{"formula": "MgGeO3 ilmenite", "case": "-1.5% biaxial strain in the (10-10) plane", "xc": "HSE", "remark": "without LO-TO splitting", "ω_max(Γ) [cm^-1]": 745, "experiment": "unstrained MgGeO3 (R-3): highest zone-centre phonon = 722 cm⁻¹ (powder, Raman and infrared spectroscopy)"}
{"formula": "FeCa2O4", "sg": "I41/acd, #142", "xc": "HSE", "calculated energy gap for one spin direction [eV]": 2.26}
{"formula": "ZnMg4Sc5", "sg": "P4/mmm, #123", "xc": "r²SCAN", "average QTAIM charge of Sc [e]": 1.02, "average QTAIM charge of Mg [e]": -0.76, "average QTAIM charge of Zn [e]": -2.03}
{"formula": "Fe4MnTi", "sg": "F-43m, #216", "xc": "r²SCAN", "magnetization M [μB/atom]": 1.89}